Simulation summary

Within r2SCAN, PtTi5Sb2 in I4/mcm, no. 140 is found to have an average QTAIM charge of Ti of 1.09 e, an average QTAIM charge of Pt of -1.98 e and an average QTAIM charge of Sb of -1.75 e.

Within r2SCAN+rVV10, amorphous HfAlON (26.4 at.% Hf, 14.2 at.% Al, 29.7 at.% O and 29.7 at.% N) (remark: a learned potential made the glass) is found to have a cv (harmonic, 500 K) of 0.363 J/(g K) and a cv (harmonic, 600 K) of 0.377 J/(g K).

Mn3CoN4 in Cmmm, no. 65 was studied in r2SCAN, where its magnetic moment per atom equals 0.00 μB/atom.

aluminum in Fm-3m, no. 225 was studied in EAM (force field), where its cell volume per atom equals 16.6 Å3/atom. Experiment gives it a volume of 16.60 Å³/atom (diffraction).

Pt5IrMg6 in P2/m, no. 10 was studied in r2SCAN, where its computed Eg equals 0.00 eV.

V2Ir3O10 in P42/mnm, no. 136 (double counting: following, bands: pbesol, kelvin: 600) was studied in PBEsol+DMFT at 600 K, where its magnetic-ion contribution to the states at the poorer edge of the DMFT gap (0 if there is no gap or a wide band sets it) equals 0.00 % and its DMFT renormalisation factor Z equals 0.46.

Within AM05, Al3PdSr in Fmm2, no. 42 is found to have an electronic density of states near the Fermi level (within about 0.4 eV) of 0.463 states/eV per atom.

Fe3Zn in Cmmm was studied in r2SCAN, where its ΔEf equals 0.00 eV per atom.

Within r2SCAN+U, Co3Ni2O8 in P-1, no. 2 is found to have a N_3d(EF) of Ni in states/(eV·Ni atom) of 0.079, a N_3d(EF) of Co in states/(eV·Co atom) of 0.075 and a N_2p(EF) of O in states/(eV·O atom) of 0.069.

alpha-molybdenum ditelluride ([0001] axis strained uniaxially by -1%) was studied in DD-r2SCANH, where its computed min. direct gap equals 1.321 eV. As measured, MoTe2 (P63/mmc) has a smallest direct gap of 1.06 eV (roughly, as the A exciton's energy, at an unstated temperature, by spectroscopic ellipsometry, on exfoliated multilayer flakes).

An O(i) center in amorphous SnO (atomic ratio Sn:O = 33.3:66.7) was studied in HSE06 (remark: this method failed its lab check; a learned potential made the glass), where its std. dev. of the +1/0 charge transition level (above VBM, over sites) equals 0.38 eV, its std. dev. of the -1/-2 charge transition level (above VBM, over sites) equals 0.24 eV and its std. dev. of the 0/-2 charge transition level (above VBM, over sites) equals 0.20 eV.

Within r2SCAN, RuCaBa2O6 in I4/m, no. 87 (remark: not the ground state; doubtful) is found to have an aggregate shear-wave velocity VS of 3.133 km/s and an elastic Debye temperature θD of 426.9 K.

amorphous ZrBaON (28.4 at.% Zr, 9.5 at.% Ba, 54.1 at.% O and 8.1 at.% N) was studied in r2SCAN+rVV10 (remark: a learned potential made the glass; this method failed its lab check; its conductivities tend to be low), where its thermal conductivity at 600 K from Allen-Feldman theory equals 0.859 W/mK.

Within r2SCAN, Mg2La3 in I4/mmm, no. 139 is found to have a d ln μ/d ln V of the magnetic moment μ of 1.60 and a bulk modulus of 30.2 GPa.

Al2Au2Sm in P4/nmm, no. 129 was studied in r2SCAN, where its reflectance dip wavelength equals 400 nm and its reflectance at the local minimum of the reflection spectrum equals 40 %.

Within r2SCAN, Ni3Lu in Pm-3m, no. 221 (remark: with most of the surface rearranged) is found to have an area-weighted mean surface energy from the Wulff construction of 1.70 J/m^2, a proportion of the equilibrium particle surface occupied by the dominant facet type of 60 %, a flatness of the equilibrium crystal shape of 1, an elongation of the crystal's equilibrium form of 1, an equilibrium crystal shape (ECS) sphericity Ψ of 0.98 and a nanoparticle formation energy (size 5 nm) of -0.099 eV per atom.